compound, symmetry, system, theory, remark, result, expt.
CrCu3As2, P-4m2, -, DFT (r2SCAN), -, net moment 0.41 μB per atom, -
Cu2MgSiSe4(1 0 5) surface, I-42m, "top layer Cu, then Se and Mg and, on the other side, top layer Se, then Cu, Si, Se and Se", DFT (r2SCAN), -, mean surface energy 0.44 J/m²; empty surface states below conduction bottom 0.37 eV; mean tensile surface stress averaged over directions 0.2 N/m, -
RbMgCrCl6, P312, -, hybrid DFT (HSE06), -, calculated least direct gap 4.18 eV, -
Sr6Au2O, P21/c, -, DFT (r2SCAN), -, field gradient Vzz (O) 1.50 ×10²¹ V/m²; field gradient's asymmetry (O) 0.93; quadrupole coupling size (O) 0.930 MHz; highest NQR line (O) 0.249 MHz, -
Mn3Co, Immm, -, DFT (r2SCAN), -, volume 12.9 Å³ per atom, -
Cu2TiTe3, C2/m, -, DFT (r2SCAN), -, elastic constant (C11) 91.6 GPa; elastic constant (C12) 27.5 GPa; elastic constant (C13) 18.6 GPa; elastic constant (C22) 97.8 GPa; elastic constant (C23) 32.7 GPa; elastic constant (C33) 81.8 GPa, -
KInSbH, R3m, -, r²SCAN+D3(BJ), doubtful, hole mass (harmonic mean over directions) 0.218 m_e, -
Sr2Fe2BiSbN, Cm, -, DFT-PBEsol, -, mean distance from the Sb site to its 3 nearest neighbours 2.575 Å, -
CoRh2, Immm, "double counting: fixed, bands: pbesol, kelvin: 600", "PBEsol+DMFT at 600 K with a fixed double counting, paramagnetic", -, "paramagnet's gap by DMFT 0.0 eV; mass enhancement by DMFT 1.82; electronic heat capacity coefficient γ by DMFT, per formula unit 22.9 mJ/(mol K²); paramagnet's largest lasting local moment along one axis by DMFT 0.89 μB; largest instantaneous local moment along one axis by DMFT 1.73 μB", -
BaLaZn10, Pmmm, -, DFT (r2SCAN), -, reflectance (450 nm) 65 %; reflectance (550 nm) 66 %; reflectance (633 nm) 62 %; reflectance (650 nm) 61 %, -
AgZn2AlSe4, I-42m, holes, r²SCAN+SOC, -, Seebeck coefficient at 900 K (doping 1e+18 per cm³) 748 μV/K; Seebeck coefficient at 900 K (doping 1e+19 per cm³) 551 μV/K; Seebeck coefficient at 900 K (doping 1e+20 per cm³) 356 μV/K; Seebeck coefficient at 900 K (doping 1e+21 per cm³) 183 μV/K, -
Mn2TiS4, Cm, -0.8% biaxial strain in the (001) plane, PET-OMat-S (machine-learned potential), -, volume 15.5 Å³ per atom, -
Y2ScPd3, P-3m1, -, DFT (r2SCAN), -, permittivity at 633 nm (ε1) -6.6; permittivity at 633 nm (ε2) 8.0, -
V3B4, Immm, -, HISS, -, calculated band gap 0.00 eV, -
BaCa8Mg4, I4/mmm, -, DFT (r2SCAN), -, "electrons per atom (filled shells, Ba 5p) 6.0; band centre from the Fermi level (filled shells, Ba 5p) -14.54 eV", -
Ca4Ti3O10(0 1 0) surface, Pbca, "top layer 3 O, then 2 Ca, from the bulk band edges", DFT (r2SCAN), -, surface electron affinity 3.73 eV, -
CaClI, C2/m, "ε_[001] = +1.5%, uniaxial", HSE06+D3, -, lowest optical phonon at the zone centre (negative if imaginary) 44.08 cm⁻¹, -
Cd2Hg4Zn6Te3Se9, Fmm2, -, MACE-MPA-0 (machine-learned potential), -, shear modulus (Hill average) 16.83 GPa; Young's modulus (Hill average) 44.86 GPa; highest zone-centre vibration of the computed cell 196.4 cm⁻¹; energy of mixing from CdHg2Zn3Se6 and CdHg2Zn3Te6 in the Pmm2 structure 11.84 meV/atom; Poisson's ratio (Hill average) 0.333; longitudinal speed of sound in a polycrystal 3.316 km/s, -
CaMgSn2O6, R3, -, DFT (LDA), doubtful: it includes the strain energy of another functional's geometry, energy of mixing from CaSnO3 and MgSnO3 in the R-3 structure 12.57 meV/atom, -
Pd2B, Pnnm, +2% uniaxial strain along [001], DFT-PBEsol, -, volume 12.5 Å³ per atom, unstrained Pd2B (Pnnm): volume = 12.47 Å³/atom (diffraction)
Sc5Zr5Bi6, Amm2, -, DFT (r2SCAN), -, states at the Fermi level per eV per atom of its element (Sc 3d) 0.67; states at the Fermi level per eV per atom of its element (Zr 4d) 0.82; states at the Fermi level per eV per atom of its element (Bi 6s) 0.008; states at the Fermi level per eV per atom of its element (Bi 6p) 0.078, -
ErCu(TeO3)2Br, P21/c, -, r²SCAN+U, -, net moment without 4f moments 0.00 μB per formula unit, -
CoAl(110) on TaC(001) (rock salt structure), -, -, r²SCAN+rVV10, -, work of separation 2.85 J/m²; work of adhesion (at most twice the metal's surface energy) 2.85 J/m²; contact angle 86 degrees; spacing 2.04 Å, -
Sc2Zr3Sb3, P63/mcm, -, DFT (r2SCAN), -, resistivity times mean free path along worst axis 33.2 ×10⁻¹⁶ Ω m², -
Mo3Pt5, P4/mmm, -, r²SCAN+D3(BJ), -, calculated band gap 0.00 eV, -
LaInCu2O4, P-3m1, on the lattice of LaYCu2O4, evGW0@PBEsol, -, calculated smallest direct gap 1.590 eV, -
Ga5P3Se3, Pmm2, absolute temperature 600 K, DFT (r2SCAN), -, lattice thermal conductivity (a) 7.5 W/(m K); lattice thermal conductivity (b) 3.6 W/(m K); lattice thermal conductivity (c) 4.5 W/(m K), -
alpha-VTeO4, P21/c, absolute temperature 600 K, r²SCAN+U+rVV10, -, median speed (heat carriers along the worst direction) 1.6 km/s; median lifetime (heat carriers along the worst direction) 3.1 ps, -
yttrium orthoaluminate, Imma, "ε_[100] = -3%, uniaxial", r²SCAN+D3(BJ), -, volume 9.8 Å³ per atom, unstrained YAlO3 (P63/mmc): volume = 12.34 Å³/atom (diffraction)
La2CoNi3Si4, P-4m2, -, DFT (r2SCAN), -, elastic constant (C11) 237 GPa; elastic constant (C12) 67.9 GPa; elastic constant (C13) 85.5 GPa; elastic constant (C33) 160 GPa; elastic constant (C44) 88.6 GPa; elastic constant (C66) 67.0 GPa, -
Y7Ir2Te2, Imm2, -, DFT (r2SCAN), -, shear modulus 32.4 GPa; Young's modulus 84.0 GPa; Poisson ratio 0.29; density 7.05 g/cm³; hydrostatic bulk modulus 67.0 GPa; universal anisotropy index 0.31, -
Co2PtPd, P4/nmm, -, EAM (force field), -, elastic constant C44 93.55 GPa; Poisson's ratio (Hill average) 0.363; longitudinal speed of sound in a polycrystal 4.586 km/s; transverse speed of sound in a polycrystal 2.126 km/s; elastic Debye temperature 303.9 K, -